First-principles data

## amorphous Al0.64B0.21Zr0.15OxNy (N/(N+O) = 0.14)
r²SCAN+rVV10 results
remark: a learned potential made the glass
electronic contribution to the dielectric constant: 3.26
static dielectric constant κ: 9.90

## Al3PdZr2 in P63/mmc, No. 194
r²SCAN results
Zr local moment: 0.50 μB
Pd local moment: 0.05 μB

## Cr2ScSe6Tl3 in C2/m, No. 12
r²SCAN results
Se 4p PDOS per atom integrated over occupied states: 4.7
occupied Se 4p band center relative to the Fermi level: -3.10 eV

## CeEuV2O8 in I-4m2
r²SCAN results
mean Bader atomic volume of cerium: 16.1 Å³
mean Bader atomic volume of europium: 15.4 Å³
mean Bader atomic volume of vanadium: 7.5 Å³
mean Bader atomic volume of oxygen: 15.7 Å³

## In4LaRh in Pmma, No. 51
r²SCAN results
5d-projected local density of states at the Fermi level per eV per lanthanum atom: 0.51
4f-projected local density of states at the Fermi level per eV per lanthanum atom: 0.11
4d-projected local density of states at the Fermi level per eV per rhodium atom: 0.32
5s-projected local density of states at the Fermi level per eV per indium atom: 0.066
5p-projected local density of states at the Fermi level per eV per indium atom: 0.13

## ZnPbBi2 in I-42d, on the lattice of ZnSnBi2
vdW-DF-cx results
D(E) averaged from about 0.2 eV below to about 0.2 eV above EF: 0.204 states/eV per atom

## CaIn in contact with amorphous silica
r²SCAN results
remark: a learned potential made the glass
gate electrode EWF: 2.996 eV
work function of the separated electrode: 2.657 eV

## Ti3.667V1.333Te4 in I4/m, No. 87, random substitutional alloy
r²SCAN results
mean magnitude of ms(Ti) inside atomic spheres: 1.00 μB
mean magnitude of ms(V) inside atomic spheres: 1.80 μB

## CaF6Ge in Fm-3m, No. 225
r²SCAN results
elastic stiffness constant C11: 173 GPa
elastic stiffness constant C12: 12.9 GPa
elastic stiffness constant C44: 10.5 GPa

## tetradymite-type Bi2Te2Se in R-3m, +1.5% uniaxial strain along [1-100]
evGW@r²SCAN results
theoretical energy gap: 0.61 eV
experiment: unstrained Bi2Te2Se (tetradymite, rhombohedral, R-3m): band gap 0.26 eV (powder, 300 K, diffuse reflectance FT-IR)

## CuGa4Mn2 in I4/mmm, No. 139
r²SCAN results
real permittivity ε′ at 633 nm: -1.1
ε2 at 633 nm: 16

## RhPtInAs in Pmc21
a learned potential, on a structure that the potential relaxed and DFT didn't results
volume of the MLFF-optimized structure without DFT optimization: 17.35 Å^3/atom
E_f (MLIP energy and geometry, not DFT-relaxed): -0.434 eV atom⁻¹
energy relative to competing phases from a machine-learning potential, on a geometry optimized with the potential but not with DFT: 107 meV atom⁻¹

## MoVW4 in C2/m, No. 12
r²SCAN results
shortest V–W distance: 2.70 Å
shortest W–Mo distance: 2.72 Å

## As3Ga2In4Sb3 in P3m1, No. 156
r²SCAN results
formation energy: -0.27 eV atom⁻¹

## Y2Co15Ga2 in R-3m
r²SCAN results
bulk modulus B0: 161 GPa

## Zn2Si2P2SbAs in C2
r²SCAN results
remark: doubtful
electron band mass: 0.26 m_e